Formula  Symmetry  Case  experiment  Method  Result
InFeF6  R-3  -  -  HSE06  maximum magnitude of the atomic-sphere moment μ(Fe) 4.15 μB
CeTeSe  Immm  -  -  r²SCAN+rVV10  mean atoms-in-molecules (AIM) basin volume for Ce 20.8 Å^3; mean atoms-in-molecules (AIM) basin volume for Te 35.6 Å^3; mean atoms-in-molecules (AIM) basin volume for Se 31.9 Å^3
WSn2F8  C2/m  -  -  r²SCAN+U+rVV10  absolute value of the spin moment μ_S at the W site (SOC included) 0.91 μB; total spin mag. moment incl. SO coupling 1.95 μB per formula unit
Sc3Zn4Ga4  Immm  -  -  r2SCAN  formation energy from the elements -0.47 eV atom⁻¹
TaMnCu6S8  F-43m  -  -  HSE06  calculated VBM–CBM gap 1.05 eV
yttrium oxide fluoride  Pbca  -  -  r2SCAN  gravimetric heat capacity at constant volume (298 K) 0.499 J/g·K
chalcopyrite ZnSiSb2  -  electrons in the conduction band  -  HSE06 + spin-orbit coupling  maximum power factor per unit relaxation time (PF/τ) at 300 K 22 ×10¹⁰ W/(m K² s); maximum power factor per unit relaxation time (PF/τ) at 600 K 68 ×10¹⁰ W/(m K² s); maximum power factor per unit relaxation time (PF/τ) at 900 K 120 ×10¹⁰ W/(m K² s)
dipotassium telluride  Fm-3m  -  volume 45.15 Å³/atom (diffraction)  r²SCAN+rVV10  average volume per atom 44.6 Å3/atom